DFT results

ScWMoO6 in P-31c; r2SCAN+U; scandium electric field gradient (V_zz): 2.24 ×10²¹ V/m²; EFG asymmetry (Sc): 0.00; magnitude of the Sc quadrupole coupling constant: 11.9 MHz; highest Sc NQR frequency: 2.56 MHz; tungsten electric field gradient (V_zz): 7.70 ×10²¹ V/m²; EFG asymmetry (W): 0.00
Cu7Ag in Fm-3m; MACE-MPA-0 (machine-learned potential) (remark: without LO-TO splitting); top zone-centre optical mode: 244 1/cm
Sm2GeB2O8 in Pbcn; r2SCAN; volume per atom: 10.9 Å^3/atom; vs experimental value: volume = 10.91 Å³/atom (293 K, diffraction)
Mo2Mn5SiB2 in P4/mbm; r2SCAN; 4d orbital population per Mo atom (occupied states): 5.3; normalized first moment of the occupied Mo 4d projected density of states about E_F: -2.81 eV; 3d orbital population per Mn atom (occupied states): 5.8; normalized first moment of the occupied Mn 3d projected density of states about E_F: -2.68 eV; 3p orbital population per Si atom (occupied states): 3.1; normalized first moment of the occupied Si 3p projected density of states about E_F: -4.32 eV